- hexagonal ZrPt3, conduction-band electrons: HSE06 + spin-orbit coupling maximum PF/τ at 300 K 0.079 ×10¹⁰ W/(m K² s), maximum PF/τ at 600 K 0.092 ×10¹⁰ W/(m K² s), maximum PF/τ at 900 K 0.083 ×10¹⁰ W/(m K² s)
- CsCl-type ruthenium aluminide, (110) biaxial strain, ε = -1.5%: HSE06 hybrid DFT mean atomic volume 12.9 Å³ per atom [experiment: unstrained RuAl (Pm-3m): volume = 13.39 Å³/atom (diffraction)]
- Ca11Mg9Zn4 (Cmmm): r2SCAN meta-GGA average Bader charge of Ca 1.23 e, average Bader charge of Mg -0.61 e, average Bader charge of Zn -2.01 e
- CaNi5P2 (Immm): r2SCAN meta-GGA orbital-resolved DOS at E_F for Ca 3d (eV⁻¹ per Ca atom) 0.22, orbital-resolved DOS at E_F for Ni 3d (eV⁻¹ per Ni atom) 0.71, orbital-resolved DOS at E_F for P 3p (eV⁻¹ per P atom) 0.41
- Li2In2SiS6 (Cc), conduction-band electrons: r2SCAN + spin-orbit coupling S at carrier concentration 1e+18 cm⁻³ and T = 900 K -534 uV/K, S at carrier concentration 1e+19 cm⁻³ and T = 900 K -338 uV/K, S at carrier concentration 1e+20 cm⁻³ and T = 900 K -157 uV/K
- K2Pd3Se4 (Fddd), at T = 300 K: r2SCAN+rVV10 phonon frequency at 50% of cumulative κ_lat (grain size 100 nm) 44 1/cm, phonon frequency at 90% of cumulative κ_lat (grain size 100 nm) 104 1/cm
- BaSn2F6 (C2/c): r2SCAN meta-GGA bulk-to-shear modulus ratio 2.23, longitudinal elastic wave velocity (v_l) 2.96 km s⁻¹, shear wave velocity 1.57 km s⁻¹, Debye sound velocity v_D 1.75 km s⁻¹, Debye characteristic temperature 202 K, minimum lattice thermal conductivity κ_min 0.51 W m⁻¹ K⁻¹
- Ba3HfV2O9 (C2), at T = 300 K: r2SCAN+U κ_L 5.0 W m⁻¹ K⁻¹, isotopically pure lattice thermal conductivity 5.0 W m⁻¹ K⁻¹, lattice thermal conductivity at a crystallite size of 100 nm 3.5 W m⁻¹ K⁻¹, phonon thermal diffusivity 2.0 mm²/s, volumetric heat capacity at constant volume 2.55 MJ/(m³ K), anharmonic phonon line width in % of frequency (heat-capacity-weighted average) 2.2
- BaMgInAl2 (Imm2): r2SCAN meta-GGA occupation n_5p per Ba atom 6.0, mean energy of the filled barium 5p states measured from the Fermi level -13.61 eV, occupation n_5s per In atom 1.3, mean energy of the filled indium 5s states measured from the Fermi level -5.77 eV, occupation n_5p per In atom 2.8, mean energy of the filled indium 5p states measured from the Fermi level -2.06 eV
- fcc Au(111) on rhombohedral La2GeI2(0001): r2SCAN+rVV10 shortest interfacial contact distance 3.27 Å, interfacial dipole shift 0.658 eV
- interface between LaPd5 and diamond(100): r2SCAN with HSE06 band edges (remark: this method failed its lab check) n-type Schottky barrier height 4.14 eV, p-type Schottky barrier height 1.15 eV
- interface between VP4 and SiGe(100): r2SCAN with HSE06 band edges (remark: this method failed its lab check) n-type Schottky barrier height 0.81 eV, p-type Schottky barrier height 0.23 eV
- Sc6Mg2O (Fm-3m): r2SCAN meta-GGA shear modulus 43.8 GPa, tensile modulus 107 GPa, ν 0.23, ρ_calc 2.95 g/cm3, inverse volume compressibility 65.3 GPa, universal anisotropy index A^U 0.94
- Sc2FeZnC (P4/mmm), (001) surface, ending in half a plane of FeZn over Sc2C: r2SCAN meta-GGA E_surf 2.02 J/m2
- SiGe4C (P3m1), +1.5% uniaxial deformation along [1-100]: GFN1-xTB (tight binding) mean atomic volume 20.4 Å³ per atom
- Ba3Ga2N4 (Pnna), at T = 300 K: r2SCAN meta-GGA frequency at which the normalised accumulated lattice thermal conductivity reaches 50% 53 1/cm, frequency at which the normalised accumulated lattice thermal conductivity reaches 90% 257 1/cm
- ordered AgGaTe1.5S0.5 (C2): r2SCAN + spin-orbit coupling r2SCAN gap with SOC 0.85 eV
- BaCa2GaO4F (I4/mcm): SCAN theoretical min. direct gap 5.048 eV
- Y2Ir3PtGe4 (P-4m2): r2SCAN meta-GGA occupation n_4s per Ge atom 1.3, mean energy of the filled germanium 4s states measured from the Fermi level -9.75 eV, occupation n_4p per Ge atom 2.8, mean energy of the filled germanium 4p states measured from the Fermi level -4.26 eV
- bismuth selenide (C2/m), hydrogen interstitial: r2SCAN+rVV10 with HSE06 band edges donor level (+/0) above E_v 0.84 eV, donor level (+/0) below E_c 0.00 eV
- TiVP2 (P-3m1): r2SCAN meta-GGA bulk modulus B 126 GPa
- CsBi2Br7 (P-1): r2SCAN + spin-orbit coupling SOC-induced valence-band spin splitting 0.00 meV, valence-band spin-splitting coefficient α 0.00 eV Å, CB spin splitting 0.00 meV, linear spin-splitting coefficient of the conduction band 0.00 eV Å
- FrLiAg2S2 (C2/m): r2SCAN meta-GGA ΔH_f -0.75 eV per atom
- cobalt diphosphide (P2_1/c), oxygen substituting for phosphorus, Wyck. 4e, frac. coords 0.34 0.63 0.13, defect's lowest-energy growth limit: r2SCAN with HSE06 band edges formation energy for E_F in the middle of the band gap 1.87 eV
- CaSi7N10 (Pc): r2SCAN meta-GGA ΔH_f -1.28 eV per atom
- HfZr4O(001) (C2/c): r2SCAN meta-GGA E_surf 2.07 J/m2
- Rb2SrNiF6 (Fm-3m): r2SCAN+U energy above the ground-state hull 39 meV atom⁻¹, ρ_calc 4.28 g/cm3
- GePb2Te3 (P-3m1): vdW-DF3-opt1 mean atomic volume 31.2 Å³ per atom
- Ti2Ge2O5 (C2/m): r2SCAN+U ΔH_f -2.28 eV per atom
- Rb2TbYO4 (P-3m1), oxygen-site vacancy, 2d site at (1/3, 2/3, 0.59): r2SCAN with HSE06 band edges (remark: further charges may be stable) number of unpaired electrons in the +2 charge state 0.00, number of unpaired electrons in the +1 charge state 1, number of unpaired electrons in the 0 charge state 0.00
- YMgScS4 (Imma), at T = 600 K: r2SCAN meta-GGA median free path ℓ of the phonons that carry heat 50 nm, v_median of heat-carrying phonons 2.9 km s⁻¹, median lifetime of the phonons responsible for heat conduction 15 ps
- Li5CaLaTe2 (P4/nmm), spin polarization neglected: r2SCAN meta-GGA theoretical VBM–CBM gap 0.00 eV